First-principles data

Compound  Symmetry  System  Functional  Remark  Result  lab value
CsHS  P2_1/m  +0.5% biaxial strain in the (010) plane  DFT (PBEsol)  -  lowest optical-branch frequency at the BZ center (negative for an imaginary mode) 15.78 1/cm; relative permittivity ε_r (electronic contribution, averaged over directions) 2.973; polarization-averaged long-wavelength refractive index 1.724  -
InNbO3  P-1  -  r2SCAN meta-GGA  the magnetic order is undecided  magnetic moment per atom 0.1 μB per atom  -
Hf3TaN3  R3m  -  optB88-vdW  doubtful: it includes the strain energy of another functional's geometry  ΔE_f -1.6 eV per atom  -
Bi2Te3  Fdd2  -  GFN1-xTB (tight binding)  doubtful: it relaxed to a cell whose proportions differ from the given one's by over 8%  V/N 29 A^3/atom  Bi2Te3 (R-3m): volume 33.87 Å³/atom (diffraction)
Li6NBr3  Ibca  C_N defect, site 8a at 0 0 0  r²SCAN with HSE06 band edges  -  zero-phonon line for hole capture in charge state -1 2.60 eV; Franck-Condon shift d_FC for capture of a hole by a center of charge -1 0.74 eV; average phonon energy for hole capture in charge state -1 45 meV; lower bound on the Huang–Rhys factor S for hole capture in charge state -1 16.2; classical nonradiative hole-trapping barrier (defect charge -1 before capture) 1.18 eV; E_em (radiative h⁺ capture, initial charge -1) 1.87 eV  -
MgPt3In2  P-3m1  -  r2SCAN meta-GGA  -  ρ 13.62 g/cc; nearest-neighbor distance averaged over all atoms 2.781 angstrom; unit-cell edge length a 4.591 angstrom; c-axis lattice parameter 5.606 angstrom; average of the 8 shortest interatomic distances from the Pt site 2.810 angstrom  -
AgSnTe3  C2/m  -  r²SCAN+rVV10  -  Te 5s-band center vs. E_F (occupied states) -11.41 eV; occupation n_5p per Te atom 4.2; Te 5p-band center vs. E_F (occupied states) -2.93 eV  -
ZB GaAs  -  Sn_Ga–Te_As pair  r2SCAN meta-GGA  -  metastable transition level ε(2+/+) measured from the VBM 1.04 eV; metastable transition level ε(+/0) measured from the VBM 0.81 eV  -
Sn(100)/PrHg(100) interface  -  -  r²SCAN+rVV10  -  interfacial work of separation 2.19 J m-2; d_min (film–substrate) 3.09 angstrom; CPD 0.962 eV  -
MnIrZn4  C2/m  +1.5% uniaxial strain along [100]  PBEsol+DMFT  -  max. long-lived d moment (PM state) 3.341 Bohr magnetons; largest instantaneous d-shell magnetic moment 3.488 Bohr magnetons  -
Sc3MgN  Cm  -  r2SCAN meta-GGA  -  G 38.6 GPa; E-modulus 98.6 GPa; Poisson's ratio 0.28; ρ 3.02 g/cc; B 73.0 GPa; universal elastic anisotropy index 2.1  -
bulk Janus 3R-MoSeS  -  V_Se defect, in the growth that favours it most  r²SCAN+rVV10 with HSE06 band edges  -  formation energy with the Fermi level at midgap 1.56 eV  -